Cd2SnO4 (C2/m) | r²SCAN | cell volume per atom 13.3 Å³/atom [lab value: Cd2SnO4 (Pbam): volume 12.51 Å³/atom (diffraction)]
Sb2Te3 (antimony telluride) (P-3m1) | HSE06 + spin-orbit coupling | intrinsic σ/τ at 300 K 0.024 ×10¹⁸ per Ω m s | intrinsic σ/τ at 600 K 0.37 ×10¹⁸ per Ω m s | intrinsic σ/τ at 900 K 1.5 ×10¹⁸ per Ω m s
Bi2MnRhO8 (Cmmm) | r²SCAN (remark: metallic, and in good metals electrons carry most of the heat) | Pugh's ductility index (B/G) 2.48 | longitudinal sound velocity vL 5.85 km s⁻¹ | shear-wave speed cs 3.00 km s⁻¹ | average acoustic velocity 3.36 km s⁻¹ | Debye temperature 435 K | amorphous limit of the lattice thermal conductivity 1.2 W m-1 K-1
HfPtSi (Pnma) | r²SCAN + spin-orbit coupling (remark: The undoped crystal's own electrons and holes change the coefficient by 10 μV/K or more up to 10²⁰ per cm³ at 300 K, up to 10²¹ at 600 K and up to 10²¹ at 900 K, and the second set's often at heavier doping and lower temperature too. Those values, of which some even have their sign reversed, hang on the overlap, and on giving electrons and holes the same relaxation time. HSE06 gives these bands no gap) | S (undoped, τ ∝ 1/DOS, 300 K) -34 uV/K | S (undoped, τ ∝ 1/DOS, 600 K) -46 uV/K | S (undoped, τ ∝ 1/DOS, 900 K) -45 uV/K